First-principles data

* CuZn2AlTe4 (space group I-42m, tetragonal): HSE06 calculated band gap 2.26 eV
* Al3GaO6 (space group Pc, monoclinic), uniaxial [010] strain of -1%: PBEsol calculated band gap 4.41 eV [experimental value: Al3GaO6 (alloy, R-3c): band gap 7.88 eV (film, XPS energy-loss onset)]